Computed values

compound & space group & case & experiment & theory & remark & result \\
\hline
Ta3V3N10 & Amm2 & +1% biaxial strain in the (001) plane & - & LAK & doubtful & conduction-band effective mass 1.15 m_e \\
Ba2Sr4As3F2 & I4/mmm & - & - & r2SCAN+rVV10 & - & calculated band gap Eg 0.00 eV \\
Tl2Mn3Te6 & C2/m & - & - & r2SCAN+rVV10 & - & density of states at the Fermi level with spin-orbit coupling 0.40 per eV per atom \\
Ge2Nb2O9 on single-layer WSe2 & - & - & - & r2SCAN with hybrid band edges & a learned potential made the glass; this method failed its lab check & conduction-band offset ΔEc (Ge2Nb2O9 minus WSe2) -0.117 eV; valence-band offset ΔEv (barrier for holes from WSe2 into Ge2Nb2O9) 4.583 eV \\
Ca6Al2O & C2/m & neutral Al vacancy, 36-atom cell & - & BEEF-vdW & - & electronic density of states near the Fermi level (within about 0.4 eV) 0.681 states/eV per atom \\
ZrRh3(110) [Pm-3m]/ZnIn2Se4(100) [I-4] junction & - & - & - & r2SCAN+rVV10 & this method failed a lab check: work of separation & work of separation (WoS) 2.06 J/m2 \\
amorphous Sb32Te68 & - & - & - & r2SCAN+rVV10 & a learned potential made the glass & mean Z*_Sb 3.95 e; mean Z*_Te -1.86 e \\
MgCuAs & P4/nmm & holes & - & r2SCAN with spin–orbit coupling & The undoped crystal's own electrons and holes change the coefficient by 10 μV/K or more up to 10¹⁹ per cm³ at 300 K, up to 10²⁰ at 600 K and up to 10²⁰ at 900 K, and the second set's often at heavier doping and lower temperature too. Those values hang on the gap, and on giving electrons and holes the same relaxation time. r2SCAN usually makes a gap too narrow. HSE06 gives these bands a gap of 0.16 eV & Seebeck coefficient α for a doping density of 1e+18/cm³ at 900 K 52 μV/K; Seebeck coefficient α for a doping density of 1e+19/cm³ at 900 K 69 μV/K; Seebeck coefficient α for a doping density of 1e+20/cm³ at 900 K 152 μV/K; Seebeck coefficient α for a doping density of 1e+21/cm³ at 900 K 74 μV/K \\
CoSi2(111) [Fm-3m]/ScPt3(111) [Pm-3m] junction & - & - & - & r2SCAN+rVV10 & - & work of separation (WoS) 3.66 J/m2; minimum distance across the interface d_min 2.27 Å; contact potential 0.297 eV \\
LaSn2Ge & P4/mmm & - & - & DFT-r2SCAN & - & zz component of the Ge electric-field-gradient tensor in its principal axis system 13.5 ×10²¹ V/m²; EFG asymmetry parameter η at the Ge site 0.00; magnitude of CQ(Ge) 64.1 MHz; highest nuclear quadrupole resonance frequency of germanium 10.7 MHz \\
HoAuIn & P-62m & - & - & DFT-r2SCAN & - & 450 nm reflectance 47 %; 550 nm reflectance 60 %; 633 nm reflectance 55 %; 650 nm reflectance 57 % \\
SrCu3As2 & C2/m & - & - & DFT-r2SCAN & - & atomic volume 17.9 Å^3/atom \\
Nb4AuSnB2 & P-6m2 & - & - & DFT-r2SCAN & - & 4d orbital population per Nb atom (occupied states) 4.1; occupied Nb 4d band centre relative to EF -2.71 eV; 5d orbital population per Au atom (occupied states) 9.5; occupied Au 5d band centre relative to EF -4.85 eV; 5s orbital population per Sn atom (occupied states) 1.3; occupied Sn 5s band centre relative to EF -7.93 eV \\
MgZrPd2 & Fm-3m & (110) slab, 6.9 Å film & - & r2SCAN+D3(BJ)-ATM & doubtful & electronic density of states near the Fermi level (within about 0.2 eV) 0.712 states/eV per atom \\
AgBr(110) [Fm-3m]/Te3SeO8(001) [P-1] junction & - & - & - & r2SCAN+rVV10 & - & work of separation (WoS) 0.290 J/m2; minimum distance across the interface d_min 2.23 Å; interface dipole 1.07 eV \\
tetragonal PdO & - & +1% uniaxial strain along [001] & unstrained PdO (P42/mmc): volume = 12.23 Å³/atom (diffraction) & DFT-r2SCAN & - & atomic volume 12.6 Å^3/atom \\
MgSnBi2 & P4/mmm & - & - & optB88-vdW & - & electronic density of states near the Fermi level (within about 0.2 eV) 0.525 states/eV per atom; Fermi velocity averaged over the Fermi surface 8.682 10⁵ m/s \\
MnV2S6 & C2/m & - & - & rev-vdW-DF2 & - & E_form -0.92 eV/atom \\
Cs2AgSbCl6 double perovskite & Fm-3m & - & - & r2SCAN+D3 & - & calculated minimum direct band gap 2.67 eV \\
ordered Sn0.5Ge0.2Si0.3 & Imm2 & - & - & PET-MAD-S 1.6 (machine-learned potential) & - & lowest zone-centre optic mode frequency (negative when imaginary) 34.78 cm-1 \\
Pd5AgAs2 & Immm & - & - & DFT-r2SCAN & - & 4d orbital population per Pd atom (occupied states) 9.2; occupied Pd 4d band centre relative to EF -3.03 eV; 4d orbital population per Ag atom (occupied states) 9.9; occupied Ag 4d band centre relative to EF -4.13 eV; 4s orbital population per As atom (occupied states) 1.6; occupied As 4s band centre relative to EF -11.99 eV \\
ordered Hf0.5Zr0.5SeTe & P3m1 & 1 + 1 superlattice & - & LAK & doubtful: it includes the strain energy of another functional's geometry & E_form -1.17 eV/atom \\
KCrF3 & P4/mmm & - & - & r2SCAN+U & - & energy above the convex hull 76 meV per atom; mass density 3.39 g/cm^3 \\
LaCo4Ge4 & I4/m & - & - & DFT-r2SCAN & - & elastic stiffness C11 181 GPa; elastic stiffness C12 126 GPa; elastic stiffness C13 52.3 GPa; elastic stiffness C33 207 GPa; elastic stiffness C44 47.3 GPa; elastic stiffness C66 79.4 GPa \\